Calculated properties

Within r²SCAN with HSE06 band edges, ScGa3/InP(100) (remark: this method failed its lab check) is found to have a Schottky barrier Φn of 0.20 eV and a Schottky barrier Φp of 1.13 eV.

Ta6NiPt3 (Amm2) was studied in PET-OMat-S (machine-learned potential), where its lowest zone-center optical phonon frequency (negative if imaginary) equals 49.42 cm^-1.

Within r²SCAN+rVV10, silver tin telluride (AgSn4Te5) (I4/mmm) is found to have an occupied Te 5s band center relative to the Fermi level of -11.34 eV, a number of electrons in occupied 5p states per Te atom of 4.3 and an occupied Te 5p band center relative to the Fermi level of -2.85 eV.

potassium molybdenum chloride (K2MoCl6) (C2/m) was studied in HSE, where its calculated minimum vertical gap between the valence and conduction bands equals 1.67 eV.

Li2SeO4·H2O (P21) was studied in r²SCAN (remark: signs depend on the cell's orientation), where its piezoelectric constant d34 equals 5.2 pC/N and its piezoelectric constant d36 equals 0.8 pC/N.

Within r²SCAN, the Y-Pd-Ag compound Y2PdAg (P21/m) is found to have a ρλ product along the least favorable axis of 27.3 ×10⁻¹⁶ Ω m².

Within r²SCAN, Sr3GeN3 (R-3) is found to have an optical dielectric constant of 6.97, a phonon contribution to the static permittivity of 8.84, a refr. index of 2.64, a birefringence δ of 0.627, an optical reflectivity at photon energies below Eg of 0.203 and an electronic contribution to the polarizability of 21.0 Å³ per formula unit.

The vacancy-phosphorus pair (V_{Si}–P_{Si}) in β-Si3N4 was studied in HSE (remark: P_Si–v_Si can rearrange into a lower defect), where its magnetic moment (q = -3) equals 0 Bohr magnetons.

BiSbTe3 (P2/m) (300 K) was studied in r²SCAN+rVV10, where its 50% quantile of the κL-weighted phonon frequency distribution equals 23 cm^-1 and its 90% quantile of the κL-weighted phonon frequency distribution equals 78 cm^-1.

Within HSE, the Sr-Pt-Au-Ga compound Sr2PtAuGa12 (I4/mmm) (biaxially strained by +3% in the (100) plane) is found to have a near-Fermi-level density of states (DOS, window half-width ≈ 0.4 eV) of 0.256 states/eV per atom, an energy relative to the unstrained structure of 12.61 meV per atom and an average of the two in-plane principal stresses (tension taken as positive) of 3.245 GPa.

gadolinium tin nitride (GdSnN) (P4/nmm) was studied in GGA-PBEsol, where its lowest zone-center optical phonon frequency (negative if imaginary) equals 36.77 cm^-1.

Ge migration by the interstitial mechanism in Cu2O (Pn-3m) (cuprite, charge 0) was studied in HSE (remark: The lowest form's or the saddle's largest moves, in the smaller cell and then in HSE06, add up to over 0.8 Å, so HSE06's value is less sure), where its three-dimensional migration energy equals 0.62 eV.

A vacancy on the germanium sublattice (V_{Ge}) in CaMg3GeN4 (Cm) (host decomposition products as atomic reservoirs) was studied in r²SCAN with HSE06 band edges, where its formation energy for EF in the middle of the band gap equals 4.13 eV.

Within r²SCAN with HSE06 band edges, a nitrogen-on-silicon antisite defect (N_{Si}) in LiSi2N3 (Cmc21) (under the most favorable growth conditions for the defect) is found to have a formation energy for EF in the middle of the band gap of 7.72 eV.

Within r²SCAN, Cd2AlIn3S8 (R-3m) is found to have a cell volume per atom of 22.3 Å³ per atom.

CuAs3O8 (C2/m) was studied in r²SCAN, where its calculated Eg equals 0.14 eV.

cesium lithium sulfide (CsLiS) (P4/nmm) was studied in r²SCAN+rVV10, where its E_above_hull equals 0.0 meV per atom, its cohesion energy equals 3.24 eV atom⁻¹ and its mass per unit volume equals 3.75 g cm⁻³.

Cs2CrCl5·4H2O (C2/c) was studied in r²SCAN+U, where its magnitude of the Cr quadrupole coupling constant equals 4.08 MHz and its highest nuclear quadrupole resonance frequency of chromium equals 2.29 MHz.

Within r²SCAN, manganese zirconium selenide (MnZr4Se8) (C2/m) is found to have a highest spin moment in any atom-centred sphere of 4.18 Bohr magnetons.

Tl5SbS4Cl2 (Amm2) was studied in r²SCAN+rVV10, where its E_above_hull equals 43 meV per atom, its cohesion energy equals 3.08 eV atom⁻¹, its mass per unit volume equals 6.16 g cm⁻³ and its formation enthalpy with spin-orbit coupling equals -0.552 eV atom⁻¹.

MoRuCoSi3 (Pmm2) was studied in PET-OMat-S (machine-learned potential) (remark: without LO-TO splitting), where its ω_max(Γ) equals 356 cm^-1.

Within r²SCAN+rVV10, nickel telluride (NiTe) (R-3m) is found to have a shortest Ni–Te distance of 2.47 Å.

silver fluoride (AgF) (P63/mmc) (biaxially strained by +1.2% in the (0001) plane) was studied in MS-B86bl, where its cell volume per atom equals 15.2 Å³ per atom. In the lab, unstrained AgF (Fm-3m) shows a volume of 14.89 Å³/atom (diffraction).

K3SbS3 (P213) was studied in HSE, where its calculated minimum vertical gap between the valence and conduction bands equals 3.65 eV, its calculated Eg (with SOC) equals 3.51 eV and its calculated direct band gap with SOC equals 3.59 eV.

the Y-Au-Ga compound Y5Au4Ga (P4/mmm) was studied in r²SCAN, where its elastic stiffness C11 equals 130 GPa, its elastic stiffness C12 equals 65.9 GPa, its elastic stiffness C13 equals 68.7 GPa, its elastic stiffness C33 equals 129 GPa, its elastic stiffness C44 equals 38.1 GPa and its elastic stiffness C66 equals 38.9 GPa.

Within r²SCAN, the La-Mn-Ni compound La2MnNi9 (P4/mmm) is found to have an average atomic basin volume of lanthanum from Bader analysis of 17.8 Å3, an average atomic basin volume of manganese from Bader analysis of 10.6 Å3 and an average atomic basin volume of nickel from Bader analysis of 13.3 Å3.

beryllium cadmium oxide (BeCdO2) (P-4m2) was studied in M06-SX, where its calculated Eg equals 2.75 eV.

the Hf-Pd-Cu-Ga compound HfPdCuGa2 (I-4m2) (constrained to the HfPdCuSi2 lattice) was studied in GGA-PBEsol (remark: without LO-TO splitting), where its ω_max(Γ) equals 350 cm^-1.

copper indium telluride (Cu3InTe4) (P-4m2) was studied in r²SCAN+rVV10, where its partial DOS of Cu 3d states at EF per eV and Cu atom equals 0.32, its partial DOS of In 5s states at EF per eV and In atom equals 0.029, its partial DOS of In 5p states at EF per eV and In atom equals 0.052, its partial DOS of Te 5s states at EF per eV and Te atom equals 0.014 and its partial DOS of Te 5p states at EF per eV and Te atom equals 0.57.

Within AM05, Sr3Rh7Cu2 (R-3m) is found to have a near-Fermi-level density of states (DOS, window half-width ≈ 0.4 eV) of 1.239 states/eV per atom.

SrPbBr2F2 (P4mm) was studied in r²SCAN, where its Vzz at the F nucleus equals 1.75 ×10²¹ V/m² and its electric field gradient asymmetry η at the fluorine nucleus equals 0.69.

Within r²SCAN+rVV10, TlCuOsCl6 (C2) is found to have a spin splitting between the valence band edges of 0.33 eV and a spin splitting between the conduction band edges of 1.74 eV.